Simulation summary

## BrSeY (Pmmn, orthorhombic)
r²SCAN+rVV10 results
distance to the convex hull: 0.0 meV/atom
cohesion energy: 5.02 eV atom⁻¹
ρ$_{calc}$: 4.48 g/cc

## CsUO2(NO3)3 (R-3c)
DFT (r2SCAN) results
shortest N–O bond length: 1.21 angstrom
shortest U–O bond length: 1.77 angstrom
shortest Cs–O bond length: 3.11 angstrom

## Mg2GeO4 (Fd-3m), at 2.5 GPa
WC results
volume: 10.1 A^3/atom
measured: Mg2GeO4 (Fd-3m) at ambient pressure: volume = 10.01 Å³/atom (diffraction)

## amorphous Al3O3N, F on N's site, mean over sites
hybrid DFT (HSE06) results
remark: this method failed its lab check in oxides; a learned potential made the glass; the carrier often lies away from the defect
transition level ε(0/−1) measured from the VBM: 4.50 eV
transition level ε(0/−1) measured down from the CBM: 0.07 eV

## Ag$_{2}$O$_{4}$Tb (C2/c, monoclinic)
DFT (r2SCAN) results
remark: 4f levels left out
distance to the convex hull: 0.0 meV/atom
ρ$_{calc}$: 8.24 g/cc
total magnetic moment without the 4f contribution: 0.00 μB per formula unit

## beta-gallia (C2/m, monoclinic), $\mathrm{S_{O}}$–$\mathrm{Fe_{Ga}}$ pair
DFT (r2SCAN) results
transition level ε(+2/0) measured from the VBM: 0.69 eV
transition level ε(0/−1) measured from the VBM: 3.03 eV

## BaCs$_{4}$F$_{6}$ (R$\bar{3}$c, rhombohedral)
DFT (r2SCAN) results
distance to the convex hull: 54 meV/atom
cohesion energy: 4.08 eV atom⁻¹
ρ$_{calc}$: 4.56 g/cc

## PtSeTe (P3m1, trigonal)
hybrid DFT (HSE06) results
calculated energy band gap: 0.00 eV

## BaZn2Si2O7 (Cmcm), at 300 K
DFT (r2SCAN) results
phonon frequency below which 50% of the heat is carried: 49 cm^-1
phonon frequency below which 90% of the heat is carried: 141 cm^-1

## MgMn$_{3}$Se$_{4}$ (Pmn2$_{1}$, orthorhombic)
r²SCAN+rVV10 results
magnesium phonon band centre: 246 cm^-1
manganese phonon band centre: 162 cm^-1
selenium phonon band centre: 140 cm^-1

## P63/mmc Ho(10-10) on Fm-3m MgO(100), fit 2
r²SCAN+rVV10 results
remark: this method failed a lab check: work of separation
work of separation: 1.00 J m-2

## Fe$_{2}$P$_{2}$Yb (I4/mmm, tetragonal)
DFT (r2SCAN) results
volume-normalized absorption cross section of a small nanosphere in water (400–700 nm): 17 μm²/μm³
volume-normalized absorption cross section of a small nanosphere in water (700–1350 nm): 6.9 μm²/μm³

## ZnInGeAs3 (Cm), Al on Ge's site
r²SCAN+rVV10 with HSE06 band edges results
transition level ε(0/−1) measured from the VBM: 0.05 eV
transition level ε(0/−1) measured down from the CBM: 0.26 eV

## DyO$_{6}$OsSr$_{2}$ (100) surface (C2/m, monoclinic)
DFT (r2SCAN) results
surface energy per unit area: 1.26 J m-2

## CuIn$_{5}$Pd$_{4}$ (P3m1, trigonal), -1% biaxial strain in the (0001) plane
DFT (LDA) results
calculated energy band gap: 0.00 eV

## non-crystalline aluminum-nitrogen (50 at.% Al and 50 at.% N), $\mathrm{Li_{i}}$ defect, mean over sites
hybrid DFT (HSE06) results
remark: this method failed its lab check in oxides; a learned potential made the glass; the carrier often lies away from the defect
transition level ε(+1/0) measured from the VBM: 2.99 eV
transition level ε(+1/0) measured down from the CBM: 0.53 eV

## O$_{8}$SnTe$_{3}$ (Ia$\bar{3}$, cubic), $\mathrm{Al_{Sn}}$ defect
r²SCAN with HSE06 band edges results
remark: further charges may be stable
unpaired-spin count for q = 0: 1
unpaired-spin count for q = -1: 0.00

## Li$_{3}$N$_{4}$Sr$_{2}$Ta (Pnnm, orthorhombic)
DFT (r2SCAN) results
distance to the convex hull: 0.0 meV/atom
cohesion energy: 4.63 eV atom⁻¹
ρ$_{calc}$: 5.29 g/cc
formation energy E$_{f}$ calculated with spin–orbit coupling (SOC): -1.086 eV atom⁻¹

## CMgMn$_{2}$Ru (P4/mmm, tetragonal)
DFT (r2SCAN) results
L* (CIELAB colour): 74
color coordinate a*: 1
CIELAB b* (+ yellow, − blue): 0.00
chroma C*: 1

## Sc5PdAg4 (P4/mmm)
DFT (r2SCAN) results
real dielectric function ε$_{1}$(633 nm): -2.7
imaginary relative permittivity (2nk) at 633 nm: 6.3

## Hf$_{5}$Ru$_{4}$Sc (P4/mmm, tetragonal)
DFT (r2SCAN) results
magnetic moment per atom: 0.00 μB per atom

## CaTi2O4-type magnesium chromite
r²SCAN+D3 results
spin moment per Cr atom: 2.33 μ_B
measured: MgCr2O4 (phase not stated): ordered moment = 2.63 μB (for Cr, 4.2 K)

## Hf$_{2}$LiNa$_{3}$O$_{6}$ (C2/m, monoclinic)
DFT (r2SCAN) results
electron DOS effective mass: 1.4 m₀
effective density of states for electrons at T = 300 K: 4.3e+19 cm^-3
energy separation between the two lowest conduction bands: 0.47 eV
hole effective mass m$_{h}$*: 2.9 m₀
hole DOS mass m$_{dh}$: 5.9 m₀
N$_{v}$ at 300 K: 3.6e+20 cm^-3

## W (110)/CaF$_{2}$ (111) interface
r²SCAN+rVV10 results
equilibrium interface separation d$_{eq}$: 2.25 angstrom